{"compound": "InGa2AlP4", "space_group": "P-4m2, tetragonal", "method": "PBEsol", "minimum optical phonon frequency ω_min at the Γ point (imaginary modes negative) [cm^-1]": 69.40, "average linear CTE at 300 K [×10⁻⁶ K⁻¹]": 4.448, "Grüneisen constant γ at 300 K": 0.631, "constant-pressure heat capacity at 300 K [J/(mol K)]": 174.56, "S(298.15 K) [J/(mol K)]": 212.80}
{"compound": "anatase titanium dioxide (TiO2)", "system": "under an applied pressure of 2.5 GPa", "method": "PBEsol", "minimum optical phonon frequency ω_min at the Γ point (imaginary modes negative) [cm^-1]": 146.8, "average linear CTE at 300 K [×10⁻⁶ K⁻¹]": 4.436, "Grüneisen constant γ at 300 K": 0.901, "constant-pressure heat capacity at 300 K [J/(mol K)]": 55.68, "S(298.15 K) [J/(mol K)]": 51.15, "experiment": "TiO2 (I41/amd) at ambient pressure: linear thermal expansion coefficient = 5.78 10⁻⁶/K (298.15 K, synchrotron powder X-ray diffraction); TiO2 (anatase, I41/amd) at ambient pressure: heat capacity = 55.48 J/(mol K) (298 K), standard entropy = 49.8 J/(mol K) (298 K, quoted experimental value); TiO2 (rutile, P42/mnm) at ambient pressure: Grüneisen parameter = 1.65 (293 K)"}
{"compound": "AlB2-type yttrium diboride (YB2)", "space_group": "P6/mmm, hexagonal", "method": "PBEsol", "minimum optical phonon frequency ω_min at the Γ point (imaginary modes negative) [cm^-1]": 355.9, "average linear CTE at 300 K [×10⁻⁶ K⁻¹]": 5.913, "linear thermal expansion coefficient perpendicular to the c axis at 300 K [×10⁻⁶ K⁻¹]": 5.142, "CTE ∥ c at 300 K [×10⁻⁶ K⁻¹]": 7.455, "Grüneisen constant γ at 300 K": 1.206, "constant-pressure heat capacity at 300 K [J/(mol K)]": 54.78, "experiment": "linear thermal expansion coefficient = 9.4 10⁻⁶/K (in the basal plane, 300 to 900 K), linear thermal expansion coefficient = 8.5 10⁻⁶/K (along c, 300 to 900 K)"}
{"compound": "CdHgSSe", "space_group": "P3m1", "method": "PBEsol", "minimum optical phonon frequency ω_min at the Γ point (imaginary modes negative) [cm^-1]": 27.09, "average linear CTE at 300 K [×10⁻⁶ K⁻¹]": 3.548, "linear thermal expansion coefficient perpendicular to the c axis at 300 K [×10⁻⁶ K⁻¹]": 3.542, "CTE ∥ c at 300 K [×10⁻⁶ K⁻¹]": 3.560, "Grüneisen constant γ at 300 K": 0.401, "constant-pressure heat capacity at 300 K [J/(mol K)]": 95.24}
{"compound": "NaScS2", "space_group": "R-3m, rhombohedral", "method": "PBEsol", "minimum optical phonon frequency ω_min at the Γ point (imaginary modes negative) [cm^-1]": 142.3, "average linear CTE at 300 K [×10⁻⁶ K⁻¹]": 16.33, "linear thermal expansion coefficient perpendicular to the c axis at 300 K [×10⁻⁶ K⁻¹]": 13.21, "CTE ∥ c at 300 K [×10⁻⁶ K⁻¹]": 22.57, "Grüneisen constant γ at 300 K": 1.406, "constant-pressure heat capacity at 300 K [J/(mol K)]": 93.12}
{"compound": "rutile tin dioxide (SnO2)", "method": "PET-OMAD-S (machine-learned potential)", "minimum optical phonon frequency ω_min at the Γ point (imaginary modes negative) [cm^-1]": 49.04, "average linear CTE at 300 K [×10⁻⁶ K⁻¹]": 3.764, "linear thermal expansion coefficient perpendicular to the c axis at 300 K [×10⁻⁶ K⁻¹]": 4.375, "CTE ∥ c at 300 K [×10⁻⁶ K⁻¹]": 2.540, "Grüneisen constant γ at 300 K": 0.782, "constant-pressure heat capacity at 300 K [J/(mol K)]": 56.85, "experiment": "linear thermal expansion coefficient = 3.4 10⁻⁶/K (300 K, average over axes), linear thermal expansion coefficient = 4 10⁻⁶/K (rutile, in the basal plane), linear thermal expansion coefficient = 3.7 10⁻⁶/K (rutile, along c), Grüneisen parameter = 0.88, heat capacity = 52.59 J/(mol K) (cassiterite, 298 K)"}
{"compound": "GaInN2", "space_group": "I-42d, tetragonal", "method": "PET-OMAD-S (machine-learned potential)", "minimum optical phonon frequency ω_min at the Γ point (imaginary modes negative) [cm^-1]": 133.6, "average linear CTE at 300 K [×10⁻⁶ K⁻¹]": 4.163, "Grüneisen constant γ at 300 K": 0.808, "constant-pressure heat capacity at 300 K [J/(mol K)]": 75.68, "S(298.15 K) [J/(mol K)]": 80.80}
{"compound": "famatinite-type InGa3P4", "method": "PET-OMAD-S (machine-learned potential)", "minimum optical phonon frequency ω_min at the Γ point (imaginary modes negative) [cm^-1]": 77.46, "average linear CTE at 300 K [×10⁻⁶ K⁻¹]": 4.759, "Grüneisen constant γ at 300 K": 0.618, "constant-pressure heat capacity at 300 K [J/(mol K)]": 177.92, "S(298.15 K) [J/(mol K)]": 231.68}
{"compound": "alpha-Mg3Bi2", "space_group": "P-3m1", "method": "PET-OMAD-S (machine-learned potential)", "minimum optical phonon frequency ω_min at the Γ point (imaginary modes negative) [cm^-1]": 55.29, "average linear CTE at 300 K [×10⁻⁶ K⁻¹]": 16.10, "linear thermal expansion coefficient perpendicular to the c axis at 300 K [×10⁻⁶ K⁻¹]": 6.271, "CTE ∥ c at 300 K [×10⁻⁶ K⁻¹]": 35.75, "Grüneisen constant γ at 300 K": 1.298, "constant-pressure heat capacity at 300 K [J/(mol K)]": 122.00}
{"compound": "InAl2N3", "space_group": "I-4m2", "method": "PBEsol", "minimum optical phonon frequency ω_min at the Γ point (imaginary modes negative) [cm^-1]": 156.6, "average linear CTE at 300 K [×10⁻⁶ K⁻¹]": 3.487, "Grüneisen constant γ at 300 K": 0.793, "constant-pressure heat capacity at 300 K [J/(mol K)]": 101.52, "S(298.15 K) [J/(mol K)]": 86.46}
{"compound": "hcp Y", "space_group": "P63/mmc", "method": "PET-OMAD-S (machine-learned potential)", "minimum optical phonon frequency ω_min at the Γ point (imaginary modes negative) [cm^-1]": 94.02, "average linear CTE at 300 K [×10⁻⁶ K⁻¹]": 6.593, "Grüneisen constant γ at 300 K": 0.551, "constant-pressure heat capacity at 300 K [J/(mol K)]": 24.54, "S(298.15 K) [J/(mol K)]": 44.93, "experiment": "linear thermal expansion coefficient = 10.6 10⁻⁶/K (hcp, 298 K), Grüneisen parameter = 0.89, heat capacity = 26.53 J/(mol K) (hexagonal), standard entropy = 10.62 cal/(mol K) (SOL-A, 298 K)"}
{"compound": "Ni2ZrSi2", "space_group": "I4/mmm, tetragonal", "method": "PBEsol", "minimum optical phonon frequency ω_min at the Γ point (imaginary modes negative) [cm^-1]": 171.6, "average linear CTE at 300 K [×10⁻⁶ K⁻¹]": 8.509, "Grüneisen constant γ at 300 K": 1.727, "constant-pressure heat capacity at 300 K [J/(mol K)]": 111.60, "S(298.15 K) [J/(mol K)]": 124.25}
{"compound": "LaMg2", "space_group": "Fd-3m, cubic", "method": "PBEsol", "minimum optical phonon frequency ω_min at the Γ point (imaginary modes negative) [cm^-1]": 60.23, "average linear CTE at 300 K [×10⁻⁶ K⁻¹]": 16.68, "Grüneisen constant γ at 300 K": 1.287, "constant-pressure heat capacity at 300 K [J/(mol K)]": 74.79, "S(298.15 K) [J/(mol K)]": 117.00}
{"compound": "Ta3NbC4", "space_group": "P4/mmm, tetragonal", "method": "PBEsol", "minimum optical phonon frequency ω_min at the Γ point (imaginary modes negative) [cm^-1]": 116.0, "average linear CTE at 300 K [×10⁻⁶ K⁻¹]": 5.198, "linear thermal expansion coefficient perpendicular to the c axis at 300 K [×10⁻⁶ K⁻¹]": 5.731, "CTE ∥ c at 300 K [×10⁻⁶ K⁻¹]": 4.132, "Grüneisen constant γ at 300 K": 1.901, "constant-pressure heat capacity at 300 K [J/(mol K)]": 148.64}
{"compound": "TiCuAl", "space_group": "P3m1, trigonal", "method": "PET-OMAD-S (machine-learned potential)", "minimum optical phonon frequency ω_min at the Γ point (imaginary modes negative) [cm^-1]": 101.0, "average linear CTE at 300 K [×10⁻⁶ K⁻¹]": 17.52, "linear thermal expansion coefficient perpendicular to the c axis at 300 K [×10⁻⁶ K⁻¹]": 25.12, "CTE ∥ c at 300 K [×10⁻⁶ K⁻¹]": 2.311, "Grüneisen constant γ at 300 K": 2.132, "constant-pressure heat capacity at 300 K [J/(mol K)]": 71.49}
{"compound": "defect chalcopyrite cadmium gallium telluride (CdGa2Te4)", "space_group": "I-4, tetragonal", "method": "PET-OMAD-S (machine-learned potential)", "minimum optical phonon frequency ω_min at the Γ point (imaginary modes negative) [cm^-1]": 50.82, "average linear CTE at 300 K [×10⁻⁶ K⁻¹]": 9.681, "Grüneisen constant γ at 300 K": 0.652, "constant-pressure heat capacity at 300 K [J/(mol K)]": 169.89, "S(298.15 K) [J/(mol K)]": 308.56}
{"compound": "MgZn2Te3", "space_group": "P3m1, trigonal", "method": "PBEsol", "minimum optical phonon frequency ω_min at the Γ point (imaginary modes negative) [cm^-1]": 34.77, "average linear CTE at 300 K [×10⁻⁶ K⁻¹]": 6.471, "linear thermal expansion coefficient perpendicular to the c axis at 300 K [×10⁻⁶ K⁻¹]": 7.631, "CTE ∥ c at 300 K [×10⁻⁶ K⁻¹]": 4.151, "Grüneisen constant γ at 300 K": 0.650, "constant-pressure heat capacity at 300 K [J/(mol K)]": 143.52}
{"compound": "half-Heusler MgNiSb", "space_group": "F-43m, cubic", "method": "PET-OMAD-S (machine-learned potential)", "minimum optical phonon frequency ω_min at the Γ point (imaginary modes negative) [cm^-1]": 181.6, "average linear CTE at 300 K [×10⁻⁶ K⁻¹]": 13.76, "Grüneisen constant γ at 300 K": 1.705, "constant-pressure heat capacity at 300 K [J/(mol K)]": 71.37, "S(298.15 K) [J/(mol K)]": 94.41}
{"compound": "NaZn2", "space_group": "Fd-3m, cubic", "method": "PBEsol", "minimum optical phonon frequency ω_min at the Γ point (imaginary modes negative) [cm^-1]": 105.1, "average linear CTE at 300 K [×10⁻⁶ K⁻¹]": 31.49, "Grüneisen constant γ at 300 K": 1.802, "constant-pressure heat capacity at 300 K [J/(mol K)]": 76.65, "S(298.15 K) [J/(mol K)]": 118.02}
{"compound": "TcSi", "space_group": "P213", "method": "PBEsol", "minimum optical phonon frequency ω_min at the Γ point (imaginary modes negative) [cm^-1]": 163.9, "average linear CTE at 300 K [×10⁻⁶ K⁻¹]": 6.333, "Grüneisen constant γ at 300 K": 1.692, "constant-pressure heat capacity at 300 K [J/(mol K)]": 44.70, "S(298.15 K) [J/(mol K)]": 46.92}
{"compound": "AlBP2", "space_group": "P-4m2", "method": "PET-OMAD-S (machine-learned potential)", "minimum optical phonon frequency ω_min at the Γ point (imaginary modes negative) [cm^-1]": 168.3, "average linear CTE at 300 K [×10⁻⁶ K⁻¹]": 4.133, "linear thermal expansion coefficient perpendicular to the c axis at 300 K [×10⁻⁶ K⁻¹]": 8.000, "CTE ∥ c at 300 K [×10⁻⁶ K⁻¹]": -3.600, "Grüneisen constant γ at 300 K": 0.693, "constant-pressure heat capacity at 300 K [J/(mol K)]": 74.84}
{"compound": "AgAl", "space_group": "I41/amd, tetragonal", "method": "PBEsol", "minimum optical phonon frequency ω_min at the Γ point (imaginary modes negative) [cm^-1]": 103.8, "average linear CTE at 300 K [×10⁻⁶ K⁻¹]": 20.49, "linear thermal expansion coefficient perpendicular to the c axis at 300 K [×10⁻⁶ K⁻¹]": 17.43, "CTE ∥ c at 300 K [×10⁻⁶ K⁻¹]": 26.61, "Grüneisen constant γ at 300 K": 2.579, "constant-pressure heat capacity at 300 K [J/(mol K)]": 50.16}
{"compound": "ilmenite-type MgGeO3", "space_group": "R-3", "method": "PBEsol", "minimum optical phonon frequency ω_min at the Γ point (imaginary modes negative) [cm^-1]": 197.3, "average linear CTE at 300 K [×10⁻⁶ K⁻¹]": 7.489, "linear thermal expansion coefficient perpendicular to the c axis at 300 K [×10⁻⁶ K⁻¹]": 6.679, "CTE ∥ c at 300 K [×10⁻⁶ K⁻¹]": 9.108, "Grüneisen constant γ at 300 K": 1.300, "constant-pressure heat capacity at 300 K [J/(mol K)]": 90.30, "experiment": "linear thermal expansion coefficient = 7.77 10⁻⁶/K (333 K, X-ray powder diffraction), linear thermal expansion coefficient = 6.84 10⁻⁶/K (in the basal plane, 315 K, X-ray powder diffraction)"}
{"compound": "InGa3Sb4", "space_group": "P-4m2, tetragonal", "method": "PET-OMAD-S (machine-learned potential)", "minimum optical phonon frequency ω_min at the Γ point (imaginary modes negative) [cm^-1]": 39.15, "average linear CTE at 300 K [×10⁻⁶ K⁻¹]": 6.350, "Grüneisen constant γ at 300 K": 0.658, "constant-pressure heat capacity at 300 K [J/(mol K)]": 192.24, "S(298.15 K) [J/(mol K)]": 325.92}
{"compound": "NaBiSe2", "space_group": "R-3m", "method": "PBEsol", "minimum optical phonon frequency ω_min at the Γ point (imaginary modes negative) [cm^-1]": 78.24, "average linear CTE at 300 K [×10⁻⁶ K⁻¹]": 20.86, "Grüneisen constant γ at 300 K": 1.508, "constant-pressure heat capacity at 300 K [J/(mol K)]": 100.00, "S(298.15 K) [J/(mol K)]": 172.96}
{"compound": "MoRu2Al", "space_group": "Fm-3m", "method": "PET-OMAD-S (machine-learned potential)", "minimum optical phonon frequency ω_min at the Γ point (imaginary modes negative) [cm^-1]": 187.4, "average linear CTE at 300 K [×10⁻⁶ K⁻¹]": 7.843, "Grüneisen constant γ at 300 K": 2.158, "constant-pressure heat capacity at 300 K [J/(mol K)]": 93.04, "S(298.15 K) [J/(mol K)]": 115.24}
{"compound": "FeSi-type PdGa", "method": "PBEsol", "minimum optical phonon frequency ω_min at the Γ point (imaginary modes negative) [cm^-1]": 99.55, "average linear CTE at 300 K [×10⁻⁶ K⁻¹]": 12.96, "Grüneisen constant γ at 300 K": 2.228, "constant-pressure heat capacity at 300 K [J/(mol K)]": 49.28, "S(298.15 K) [J/(mol K)]": 71.50}
{"compound": "wurtzite indium nitride (InN)", "system": "under an applied pressure of 6 GPa", "method": "PET-OMAD-S (machine-learned potential)", "minimum optical phonon frequency ω_min at the Γ point (imaginary modes negative) [cm^-1]": 76.39, "average linear CTE at 300 K [×10⁻⁶ K⁻¹]": 2.809, "linear thermal expansion coefficient perpendicular to the c axis at 300 K [×10⁻⁶ K⁻¹]": 0.328, "CTE ∥ c at 300 K [×10⁻⁶ K⁻¹]": 7.772, "Grüneisen constant γ at 300 K": 0.623, "constant-pressure heat capacity at 300 K [J/(mol K)]": 38.46, "experiment": "InN (P63mc) at ambient pressure: linear thermal expansion coefficient = 3.83 10⁻⁶/K (in the basal plane, 300 K, handbook value), linear thermal expansion coefficient = 3 10⁻⁶/K (along c); InN (wurtzite, P63mc) at ambient pressure: linear thermal expansion coefficient = 3.8 10⁻⁶/K (298 K), heat capacity = 41.8 J/(mol K) (300 K)"}
{"compound": "sulvanite Cu3NbTe4", "space_group": "P-43m, cubic", "method": "PBEsol", "minimum optical phonon frequency ω_min at the Γ point (imaginary modes negative) [cm^-1]": 65.31, "average linear CTE at 300 K [×10⁻⁶ K⁻¹]": 11.91, "Grüneisen constant γ at 300 K": 0.825, "constant-pressure heat capacity at 300 K [J/(mol K)]": 192.56, "S(298.15 K) [J/(mol K)]": 310.88}
{"compound": "MgZnTe2", "space_group": "P-4m2, tetragonal", "method": "PBEsol", "minimum optical phonon frequency ω_min at the Γ point (imaginary modes negative) [cm^-1]": 49.43, "average linear CTE at 300 K [×10⁻⁶ K⁻¹]": 5.719, "Grüneisen constant γ at 300 K": 0.575, "constant-pressure heat capacity at 300 K [J/(mol K)]": 95.20, "S(298.15 K) [J/(mol K)]": 160.56}
{"compound": "rhombohedral nickel subsulfide (Ni3S2)", "method": "PBEsol", "minimum optical phonon frequency ω_min at the Γ point (imaginary modes negative) [cm^-1]": 193.7, "average linear CTE at 300 K [×10⁻⁶ K⁻¹]": 10.17, "Grüneisen constant γ at 300 K": 1.560, "constant-pressure heat capacity at 300 K [J/(mol K)]": 113.05, "S(298.15 K) [J/(mol K)]": 122.05, "experiment": "heat capacity = 117.7 J/(mol K) (single crystal, 298 K), standard entropy = 133.8 J/(mol K) (298.15 K, low-temperature relaxation)"}
{"compound": "WAl5", "space_group": "P6322, hexagonal", "method": "PBEsol", "minimum optical phonon frequency ω_min at the Γ point (imaginary modes negative) [cm^-1]": 115.8, "average linear CTE at 300 K [×10⁻⁶ K⁻¹]": 9.885, "linear thermal expansion coefficient perpendicular to the c axis at 300 K [×10⁻⁶ K⁻¹]": 10.23, "CTE ∥ c at 300 K [×10⁻⁶ K⁻¹]": 9.201, "Grüneisen constant γ at 300 K": 1.633, "constant-pressure heat capacity at 300 K [J/(mol K)]": 134.28}